With PBEsol+D3(BJ), we obtain for GaNaTe2 in #122 a harmonic mean of the directional hole effective masses of 0.365 mₑ.
With LDA, we obtain for ScGa2BP4 in Pm a harmonic mean of the directional hole effective masses of 0.691 mₑ.
With LDA, we obtain for As2CaZn2 in #164 a harmonic mean of the directional hole effective masses of 0.143 mₑ.
Calculations on 3C-CSi (-3.6% isotropic strain within the (001) plane) with GFN1-xTB (tight binding) (remark: doubtful) yield a harmonic mean of the directional hole effective masses of 0.756 mₑ. Experiment gives unstrained CSi (3C, F-43m) a hole mass of 0.45 m_e.
With r2SCAN, we obtain for rock-salt CaO in Fm-3m (at 4 GPa) a harmonic mean of the directional hole effective masses of 0.866 mₑ.
Calculations on As2Cd in #98 with WC (remark: doubtful: the gap is so narrow that the bands may be inverted) yield a harmonic mean of the directional hole effective masses of 0.165 mₑ. In experiments on it, the hole mass is 0.346 m_e (in the basal plane, cyclotron resonance).
With PBEsol, we obtain for BaMg2As2 in P-3m1 (on the lattice of BaMg2Sb2) a harmonic mean of the directional hole effective masses of 0.191 mₑ.
Calculations on cubic Cl3CsTl in #225 with PBEsol+D3 yield a harmonic mean of the directional hole effective masses of 0.488 mₑ.
Calculations on InP (-1.2% strain applied along the [110] axis) with PBEsol yield a harmonic mean of the directional hole effective masses of 0.112 mₑ, an isotropic shear modulus μ (Hill approximation) of 32.25 GPa, an aggregate Young's modulus Y (VRH) of 83.66 GPa, an E(ε) − E(0) of 1.093 meV per atom and a uniaxial stress (tension positive) of -1.113 GPa. Experiment gives unstrained InP (F-43m) a hole mass of 0.4 m_e (averaged), a shear modulus of 34.3 GPa (isotropic average of measured elastic constants) and a Young's modulus of 89 GPa.
With PBEsol, we obtain for zinc-blende AsB (+2.4% biaxial (001) strain at constant perpendicular cell length) a harmonic mean of the directional hole effective masses of 0.218 mₑ, an E(ε) − E(0) of 16.06 meV per atom and a mean in-plane stress σ_∥ (positive = tensile) of 7.555 GPa.
With PBEsol, we obtain for BGaPSb in #156 a harmonic mean of the directional hole effective masses of 0.234 mₑ, an isotropic shear modulus μ (Hill approximation) of 65.16 GPa, an aggregate Young's modulus Y (VRH) of 158.0 GPa, an elastic constant C11 of 192.6 GPa and an elastic constant C12 of 48.84 GPa.
Calculations on a freestanding sheet of CdCl4Zn (in-plane strain: +3.6%, biaxial) with LDA (remark: doubtful) yield a harmonic mean of the directional hole effective masses of 1.379 mₑ.